Calculated properties

* Ta2AuMg (space group P4/mmm), on the lattice of Ta2AuAl: OFR2 density of states within about 0.2 eV of the Fermi energy 0.588 states/eV per atom, mean Fermi speed 5.264 10⁵ m/s
* S<sub>2</sub>Se<sub>4</sub>SnTi<sub>2</sub> (space group C2): optB86b-vdW density of states within about 0.2 eV of the Fermi energy 0.287 states/eV per atom
* Co<sub>2</sub>Ni<sub>3</sub>Pd<sub>2</sub>(1 1 0) slab (space group Imm2), 10.4 Å thick layer: r2SCAN meta-GGA density of states within about 0.2 eV of the Fermi energy 0.862 states/eV per atom, spin polarization around the Fermi energy -68.27 %, maximum site-projected spin moment 2.174 Bohr magnetons
* Sc5Bi4Se (space group I4/mmm): r2SCAN meta-GGA density of states within about 0.2 eV of the Fermi energy 0.285 states/eV per atom
* MoNb<sub>2</sub>Ti (space group P4/mmm), ε_[001] = +1%, uniaxial: v2-sregTM density of states within about 0.2 eV of the Fermi energy 1.321 states/eV per atom, mean Fermi speed 3.836 10⁵ m/s
* CoGe<sub>2</sub>Ni<sub>2</sub>W (space group P4mm), lattice parameters set to WPdNi<sub>2</sub>Ge<sub>2</sub> values: r2SCAN meta-GGA density of states within about 0.2 eV of the Fermi energy 0.469 states/eV per atom, spin polarization around the Fermi energy -45.22 %, maximum site-projected spin moment 1.910 Bohr magnetons
* Bi (space group Im-3m): DFT (PBEsol) density of states within about 0.2 eV of the Fermi energy 0.643 states/eV per atom, mean Fermi speed 13.78 10⁵ m/s
* Ag2Au (space group I4/mmm), +1% biaxial strain in the (001) plane: SCAN density of states within about 0.2 eV of the Fermi energy 0.269 states/eV per atom, mean Fermi speed 12.07 10⁵ m/s, E<sub>strained</sub> − E<sub>unstrained</sub> 0.967 meV per atom, mean in-plane normal stress in the tension-positive convention 0.869 GPa
* FeTi2Te4 (space group C2/m): optB88-vdW density of states within about 0.2 eV of the Fermi energy 0.839 states/eV per atom
* AuGaNi<sub>2</sub> (space group P4/mmm), biaxially strained by +2.4% in the (001) plane, cell otherwise fixed: HSE06 hybrid DFT density of states within about 0.2 eV of the Fermi energy 0.177 states/eV per atom, mean Fermi speed 4.756 10⁵ m/s, E<sub>strained</sub> − E<sub>unstrained</sub> 16.40 meV per atom, mean in-plane normal stress in the tension-positive convention 7.855 GPa
* In<sub>4</sub>NiPt<sub>2</sub>(10-11) slab (space group R-3m), 7.2 Å thick layer: r2SCAN meta-GGA density of states within about 0.2 eV of the Fermi energy 0.512 states/eV per atom
* MoNi<sub>3</sub> (space group P6<sub>3</sub>/mmc): DFT (PBEsol) density of states within about 0.2 eV of the Fermi energy 1.036 states/eV per atom
* KSe<sub>2</sub>Sm (space group R-3m): optB86b-vdW+U density of states within about 0.2 eV of the Fermi energy 1.235 states/eV per atom, mean Fermi speed 1.357 10⁵ m/s, spin polarization around the Fermi energy 67.01 %, maximum site-projected spin moment 5.333 Bohr magnetons
* In<sub>2</sub>LaPt (space group Cmcm): r2SCAN meta-GGA density of states within about 0.2 eV of the Fermi energy 0.616 states/eV per atom
* CaY<sub>8</sub>(1 1 0) slab (space group I4/mmm), 22.6 Å thick layer: r2SCAN+SOC density of states within about 0.2 eV of the Fermi energy 1.963 states/eV per atom
* NiSi<sub>2</sub> (space group Fm-3m), biaxial ε<sub>∥</sub> = +2%, (001) plane: DFT-LDA density of states within about 0.2 eV of the Fermi energy 0.294 states/eV per atom, mean Fermi speed 6.670 10⁵ m/s, intraband plasma frequency ω<sub>p</sub> (isotropic average) 5.680 eV, intraband plasma energy for polarisation parallel to the basal plane 5.809 eV, Drude plasma frequency for light polarized along c 5.412 eV, (ρλ)_avg over directions 12.47 10⁻¹⁶ Ω m²; vs measured: unstrained NiSi2 (Fm-3m): plasma energy = 4.6 eV (Drude fit to optical constants); unstrained NiSi2 (Fm-3m): plasma energy = 4.6 eV
* Co<sub>2</sub>IrSi<sub>5</sub>Ti (space group P3m1), biaxial ε<sub>∥</sub> = +1%, (0001) plane: DFT-LDA density of states within about 0.2 eV of the Fermi energy 0.542 states/eV per atom
* ordered FeIr<sub>2</sub>Ga<sub>0.5</sub>Al<sub>0.5</sub> (space group P4/mmm): PBEsol+SOC density of states within about 0.2 eV of the Fermi energy 0.720 states/eV per atom, maximum site-projected spin moment 3.081 Bohr magnetons, largest orbital moment magnitude on any atom 0.071 Bohr magnetons
* CdSe<sub>2</sub> (space group Fm-3m): DFT (PBEsol) density of states within about 0.2 eV of the Fermi energy 0.691 states/eV per atom, mean Fermi speed 7.584 10⁵ m/s
* SSb<sub>2</sub>Sc<sub>3</sub> (space group Immm): DFT (PBEsol) density of states within about 0.2 eV of the Fermi energy 0.369 states/eV per atom, VRH shear modulus G 44.96 GPa, E<sub>VRH</sub> 113.7 GPa, Poisson's ratio from the Hill-averaged bulk and shear moduli 0.264, longitudinal wave speed c<sub>L</sub> in a polycrystal 5.206 km s⁻¹, speed of sound (shear waves, polycrystal) 2.947 km s⁻¹
* LaMg<sub>4</sub>Sr<sub>3</sub> (space group P4/mmm): rMS-RPBEl density of states within about 0.2 eV of the Fermi energy 0.964 states/eV per atom
* AuPt<sub>3</sub>Zn<sub>4</sub> (space group P4/mmm): HSE06 hybrid DFT density of states within about 0.2 eV of the Fermi energy 0.194 states/eV per atom
* Rh<sub>5</sub>Ta<sub>4</sub>(1 0 0) slab (space group I4/mmm), 8.4 Å thick layer: r2SCAN+SOC density of states within about 0.2 eV of the Fermi energy 0.816 states/eV per atom
* MnGaGe (space group P4/nmm), -0.8% uniaxial strain along [100]: HSE06 hybrid DFT density of states within about 0.2 eV of the Fermi energy 0.218 states/eV per atom, spin polarization around the Fermi energy 2.57 %, maximum site-projected spin moment 4.009 Bohr magnetons, E<sub>strained</sub> − E<sub>unstrained</sub> 0.366 meV per atom, stress along the uniaxial loading direction (positive for tension) -0.856 GPa; vs measured: unstrained MnGaGe (Cu2Sb type, P4/nmm): ordered moment = 1.66 μB (for Mn, M(I) site)
* AlGa<sub>2</sub>Zr (space group I-4m2): SCAN+rVV10 density of states within about 0.2 eV of the Fermi energy 0.269 states/eV per atom, mean Fermi speed 7.615 10⁵ m/s
* GeO<sub>2</sub> (space group Fm-3m): optPBE-vdW density of states within about 0.2 eV of the Fermi energy 0.136 states/eV per atom, energy relative to the C2/m phase 534.5 meV per atom
* TaAu (space group P4/mmm): DFT-LDA density of states within about 0.2 eV of the Fermi energy 0.702 states/eV per atom, mean Fermi speed 6.124 10⁵ m/s
* Ag2Te3 (space group R-3m): optPBE-vdW density of states within about 0.2 eV of the Fermi energy 0.602 states/eV per atom
* LaCoBN (space group P4/nmm): r2SCAN+rVV10 (remark: doubtful: the average over energy may be far from the value at the Fermi level itself, and can even change the other way) density of states within about 0.2 eV of the Fermi energy 0.221 states/eV per atom
* S<sub>3</sub>Se<sub>3</sub>Sn<sub>2</sub>V (space group R3), biaxial ε<sub>∥</sub> = +2.4%, (0001) plane: MS-PBEl density of states within about 0.2 eV of the Fermi energy 0.284 states/eV per atom
* Ti3S2Se2Te2 (space group P3m1): rVV10 density of states within about 0.2 eV of the Fermi energy 0.427 states/eV per atom, VRH shear modulus G 20.47 GPa, E<sub>VRH</sub> 51.60 GPa, elastic modulus C<sub>11</sub> 97.70 GPa, elastic modulus C<sub>12</sub> 27.11 GPa, elastic modulus C<sub>13</sub> 14.68 GPa
* ScAu2Zn (space group P4/mmm): DFT-LDA density of states within about 0.2 eV of the Fermi energy 0.429 states/eV per atom, mean Fermi speed 6.894 10⁵ m/s